Calculated properties

r2SCAN + SOC predicts that electrons as charge carriers in ordered Hg0.5Cd0.5Se in Cm, #8 (remark: The undoped crystal's own electrons and holes change the coefficient by 10 μV/K or more up to 10¹⁸ per cm³ at 600 K and up to 10¹⁹ at 900 K, and the second set's often at heavier doping and lower temperature too. Those values hang on the gap, and on giving electrons and holes the same relaxation time. r2SCAN usually makes a gap too narrow. HSE06 gives these bands a gap of 0.54 eV) has a thermopower at 900 K for a doping level of 1e+18 cm⁻³ of -90 uV/K and a thermopower at 900 K for a doping level of 1e+19 cm⁻³ of -103 uV/K.
r²SCAN predicts that MnMgB4 in Pbam, #55 has an incompressibility of 193 GPa.
r²SCAN gives Zr3ZnC in Cmmm a volume-normalised absorption cross-section of a small spherical particle in water over 400–700 nm of 17 μm²/μm³ and a volume-normalised absorption cross-section of a small spherical particle in water over 700–1350 nm of 5.1 μm²/μm³.
r²SCAN gives AlCuMg in Imma, #74 a calculated VBM–CBM gap of 0.0 eV.
r2SCAN+rVV10 gives C28H28MnN6O12 in P-1 a J_s of 0.084 T.
r2SCAN+rVV10 gives IrK2Br4F2 in C2/m, #12 a volume of 26 A^3/atom.
PET-OMAD-S (machine-learned potential) gives 4H-silicon carbide (-0.5% biaxial strain in the (11-20) plane) a volume of 10 A^3/atom. Experiment gives unstrained SiC (R3m) a volume of 10.34 Å³/atom (diffraction).
MVS gives PbHg2SiAs4 in I-42m, #121 a N(E) within ~0.2 eV of E_F of 0.100 states/eV per atom.
r²SCAN gives NiTi2Si2 in C2/m, #12 a crystallographic density D_x of 5.06 g cm⁻³, a formation energy ΔE_cp relative to the most competing phases of 32 meV atom⁻¹, an E_coh of 5.48 eV atom⁻¹ and a DOS at the Fermi level of 0.67 per eV per atom.
r2SCAN+U predicts that TaCrBa2O6 in P6_3/mmc, #194 has a magnitude of the spin contribution to the chromium magnetic moment in the presence of SOC of 2.35 μB.
r²SCAN gives CaGeIrO6 in P-31c, #163 (at 600 K) a κ_lat of 4.6 W/(m K), an isotopically pure lattice thermal conductivity of 4.6 W/(m K), a lattice contribution to the thermal conductivity with 100 nm grains of 3.5 W/(m K), a thermal diffusivity due to phonons of 1.5 mm²/s, a C_V/V of 3.08 MJ/(m³ K) and a heat-capacity-weighted relative anharmonic linewidth (% of phonon frequency) of 2.7.
HSE06 gives GaCrF3 in P-1 a calculated VBM–CBM gap of 2.0 eV.
r2SCAN+rVV10 gives PdK5O2I in P4/mmm, #123 a number of electrons in occupied 5p states per I atom of 5.6 and a VBM-referenced center of mass of the occupied I 5p partial DOS of -4.55 eV.
r2SCAN+rVV10 predicts that ZnTe (100) [F-43m] on SrAgP (10-10) [P6_3/mmc] has an ideal work of separation (W_sep) of 1.28 J m⁻², a shortest distance across the interface of 2.32 angstrom and a dipole-induced potential shift at the interface of 1.54 eV.
r2SCAN+rVV10 predicts that C15H16O2S in P-1, #2 has an incompressibility of 12 GPa.
r²SCAN gives barium calcium tungstate in C2/m, #12 a softest optical mode frequency at q = 0 (negative if unstable) of 23.85 cm-1, a mean electronic dielectric constant ε_∞ of 4.176 and a static refractive index n(0) averaged over directions of 2.043.
r2SCAN + SOC gives holes in KN3H8 in C222_1, #20 (remark: The holes are so heavy that they may hop rather than move in bands, which the calculation assumes) a thermopower at 300 K for a doping level of 1e+18 cm⁻³ of 757 uV/K, a thermopower at 300 K for a doping level of 1e+19 cm⁻³ of 558 uV/K, a thermopower at 300 K for a doping level of 1e+20 cm⁻³ of 360 uV/K and a thermopower at 300 K for a doping level of 1e+21 cm⁻³ of 163 uV/K.
r²SCAN gives Pt2Rh3Mo4 in C2/m, #12 an E_f of -0.2 eV atom⁻¹.
PBEsol+D3 gives AuKTeSe2 in C2/c, #15 (remark: doubtful: the gap is so narrow that the bands may be inverted) a conduction-band effective mass of 0.22 m₀.
r²SCAN predicts that ZnTiSc2C in P4/mmm, #123 has an average interband ε₂ between 800 and 2500 nm of 21.
PET-OMat-S (machine-learned potential) predicts that La2SrSe3 in P-3m1, #164 has a volume of 29 A^3/atom.
r²SCAN gives InCuNiPd in I-4m2, #119 a basal-plane ρλ of 13.94 10⁻¹⁶ Ω m² and a ρ_0 × λ (∥ c) of 7.065 10⁻¹⁶ Ω m².
r²SCAN predicts that ordered NbAs0.5P0.5 in Imm2, #44 has an ε_2 at 0.5 eV excluding the intraband (Drude) term of 36, an ε_2 at 0.75 eV excluding the intraband (Drude) term of 33, an ε_2 at 1 eV excluding the intraband (Drude) term of 29, an ε_2 at 1.25 eV excluding the intraband (Drude) term of 21, an ε_2 at 1.5 eV excluding the intraband (Drude) term of 22 and an ε_2 at 2 eV excluding the intraband (Drude) term of 23.
r²SCAN predicts that Pt4PdB in C2/c, #15 has a number of electrons in occupied 4d states per Pd atom of 9.3, an occupied Pd 4d band center relative to the Fermi level of -2.42 eV, a number of electrons in occupied 5d states per Pt atom of 8.9, an occupied Pt 5d band center relative to the Fermi level of -3.41 eV, a number of electrons in occupied 2p states per B atom of 2.4 and an occupied B 2p band center relative to the Fermi level of -5.66 eV.
r²SCAN gives Co2Pt in Cmcm a N_3d(E_F) of Co in states/(eV·Co atom) of 0.52 and a N_5d(E_F) of Pt in states/(eV·Pt atom) of 0.27.
HSE06 predicts that the (010) surface of YBiO4 in C2/c (ending in 2 O over Y, from the bulk band edges) has a surface ionization potential (IP) of 8.7 eV.
r2SCAN+rVV10 gives Ag3TeSe in R-3m, #166 a density of electronic states at ε_F of 0.012 per eV per atom.
r2SCAN+rVV10 predicts that pyrite-type MgTe2 in Pa-3 has a one-dimensional r.m.s. amplitude of vibration of magnesium atoms at 298 K of 0.120 angstrom and a one-dimensional r.m.s. amplitude of vibration of tellurium atoms at 298 K of 0.102 angstrom.
r2SCAN+rVV10 predicts that La4PTe3 in I4/mmm, #139 has a number of electrons in occupied 5d states per La atom of 2.1, a number of electrons in occupied 4f states per La atom of 0.2, an occupied La 4f band center relative to the Fermi level of -2.19 eV, a number of electrons in occupied 3p states per P atom of 3.8, an occupied P 3p band center relative to the Fermi level of -2.66 eV and a number of electrons in occupied 5s states per Te atom of 1.6.
r2SCAN+U gives SrFeIrO6 in P312 an elastic constant C11 of 194 GPa, an elastic constant C12 of 91.6 GPa, an elastic constant C13 of 63.6 GPa, an elastic constant C33 of 113 GPa, an elastic constant C44 of 40.2 GPa and an elastic constant C15 of -17.8 GPa.
r2SCAN+rVV10 predicts that AlGa2Te3 in C2/m, #12 has a nearest-neighbour Ga–Ga distance of 2.43 angstrom, a minimum Ga–Al interatomic distance of 2.47 angstrom, a minimum Al–Te interatomic distance of 2.63 angstrom and a minimum Ga–Te interatomic distance of 2.67 angstrom.
r2SCAN+rVV10 predicts that TiCdCs2S4 in Fddd, #70 has an E_above_hull of 32 meV atom⁻¹, an E_coh of 3.92 eV atom⁻¹ and a crystallographic density D_x of 3.64 g cm⁻³.